According to r2SCAN+U+rVV10, KYVCl6 (P-31c, No. 163) has a saturation magnetisation μ_0M_s of 0.14 T.
At the HSE level, a neutral H interstitial in ScPdZn4 (F-43m, No. 216) (24-atom cell, from the pure elements) (remark: doubtful: it includes the strain energy of another functional's geometry) shows a formation energy E_f of 0.74 eV.
At the r2SCAN with spin–orbit coupling level, BaNi2S4 (P21/m, No. 11) (remark: The undoped crystal's own electrons and holes change the coefficient by 10 μV/K or more up to 10¹⁸ per cm³ at 600 K and up to 10²⁰ at 900 K, and the second set's often at heavier doping and lower temperature too. Those values, of which some even have their sign reversed, hang on the gap, and on giving electrons and holes the same relaxation time. r2SCAN usually makes a gap too narrow. HSE06 gives these bands a gap of 1.95 eV) shows an intrinsic Seebeck coefficient at 600 K of -375 uV/K and an intrinsic Seebeck coefficient at 900 K of -320 uV/K.
At the r2SCAN with spin–orbit coupling level, Ag2PbO2 (silver plumbite) (C2/c, No. 15) shows a σ/τ in the direction of maximum conductivity at zero doping and T = 900 K of 0.00093 ×10¹⁸ per Ω m s, an undoped σ/τ along the second-best conducting axis at 900 K of 0.00072 ×10¹⁸ per Ω m s and an intrinsic conductivity per relaxation time σ/τ at 900 K along the least conductive axis of 0.00070 ×10¹⁸ per Ω m s.
At the WC level, MgInI2Cl (P4/mmm, No. 123) shows a V/N of 31.7 Å^3/atom.
According to r2SCAN+rVV10, C36H34N4O4 (P-1, No. 2) has an electron DOS effective mass of 12 m_0, a N_C (300 K) of 1e+21 cm⁻³, an energy distance from the lowest conduction band to the next of 1.12 eV, an effective hole mass of 2.7 m_0, a valence band DOS mass of 3.1 m_0 and an effective valence band density of states (300 K) of 1.4e+20 cm⁻³.
According to r²SCAN, BaCu4Te3 (Cmcm, No. 63) has a mean net atomic charge of Ba from Bader analysis of 1.38 e, a mean net atomic charge of Cu from Bader analysis of 0.18 e and a mean net atomic charge of Te from Bader analysis of -0.70 e.
According to LAK, LuOBr (P4/nmm) has a calculated band gap of 4.96 eV.
According to r²SCAN, Pd3Au3In2 (Pmmm, No. 47) has a total DOS at the Fermi energy calculated with SOC of 0.34 per eV per atom.
According to r²SCAN, ScTaO4 (scandium tantalate) (Pnc2, No. 30) (at 300 K) has a third- to second-order force ratio F_3/F_2 in percent at classical thermal displacements of 14, a percent of heat-carrying phonon scattering due to four-phonon processes of 3 and a coherence contribution to lattice thermal conductivity in percent of 4.
According to r²SCAN, Cu2InAlS4 (I-42m, No. 121) (remark: signs depend on the cell's orientation) has a lattice contribution to the linear electro-optic coefficient r41 of 1.18 pm/V and a lattice contribution to the linear electro-optic coefficient r63 of 0.15 pm/V.
At the HISS level, MgGeO3 (P21/m) (+3.6% biaxial strain in the (001) plane) shows a calculated minimum vertical band gap of 6.033 eV. In the lab, unstrained MgGeO3 (Pbca) shows an optical gap of 5.68 eV (polycrystal, 295 K, diffuse reflectance).
At the HSE12s level, the Li4OBr2(100) surface (I4/mmm, No. 139) (9.7 Å film) shows a conduction band minimum below the vacuum level of 1.58 eV.
According to HSE, BaEu2Si3O10 (P21/m, No. 11) has a calculated direct gap E_g^dir of 3.38 eV.
At the MACE-MPA-0 (machine-learned potential) level, Ru2Ga3 (I4/mmm, No. 139) shows a lowest zone-center optical phonon frequency (negative if imaginary) of 96.34 cm-1.
At the r²SCAN level, CaCu4Al2 (I4/mmm, No. 139) shows an average Bader volume of Ca of 12.4 Å3, an average Bader volume of Cu of 17.4 Å3 and an average Bader volume of Al of 11.1 Å3.